Crystal  Space group  Case  Theory  Cell volume per atom [Å3/atom]  observed
švenekite (calcium dihydrogen arsenate)  -  -  r2SCAN+rVV10  10.6  volume = 10.99 Å³/atom (diffraction)
orthorhombic tridymite (SiO2)  C2221  +1.6% uniaxial strain along [100]  r²SCAN  15.2  unstrained SiO2 (C2221): volume = 15.08 Å³/atom (diffraction)
CoGa2VTe6  P63/mmc  -  r2SCAN+rVV10  26.9  -
Sr2CdSb2  Cmc21, no. 36  -  r²SCAN  34.2  -
Bi2AlO5  P1, no. 1  -  r2SCAN+rVV10  12.9  -
Ba2Bi2O5  P21/c, no. 14  -  r2SCAN+rVV10  18.3  -
Li4Lu7HfTa4O23N  P1, no. 1  -  r²SCAN  12.7  -
Li2TcO3  C2/c  -  r²SCAN  8.9  -
ordered In0.75Ga0.25As0.25Sb0.75  Pm, no. 6  -  HSEsol  30.9  -
Ti5C2N3  Immm  +3% biaxial strain in the (001) plane  r²SCAN  10.2  -
AgGaS2  R-3m  -  MACE-MPA-0+D3(BJ) (machine-learned potential)  20.0  AgGaS2 (I-42d): volume = 21.15 Å³/atom (diffraction)
Ni3In  P63/mmc, no. 194  -  r²SCAN  12.7  -
La3In5O12  Ia-3d, no. 230  -  r²SCAN  14.9  -
Ni2AuSn4  R-3m, no. 166  -  r²SCAN  19.7  -
Ba2AlUO6  Fm-3m, no. 225  -  r2SCAN+U  14.0  -
BaAuCdGe2  I-4m2  -  r²SCAN  23.7  -